Calculated properties

Bi3SbO7 in C2221 by DFT-HSE06 => computed least direct gap 3.43 eV, computed band gap with spin-orbit coupling 2.73 eV, computed least direct gap with spin-orbit coupling 2.85 eV; vs experiment: Bi3SbO7 (P-1): band gap = 2.71 eV (powder, UV-vis diffuse reflectance)
Ni3V2O8 in Cmce by r2SCAN+U => computed least direct gap 2.93 eV; vs experiment: band gap = 2.29 eV (Kagome staircase, single crystal, 300 K, optical absorption)
CsZn2TlSb2 in P-3m1 by DFT-HSE06 => computed least direct gap 1.04 eV, computed band gap with spin-orbit coupling 0.54 eV, computed least direct gap with spin-orbit coupling 0.91 eV
Mg2CdO2(SO4) in P-1 by DFT-HSE06 => computed least direct gap 4.70 eV, computed band gap with spin-orbit coupling 4.70 eV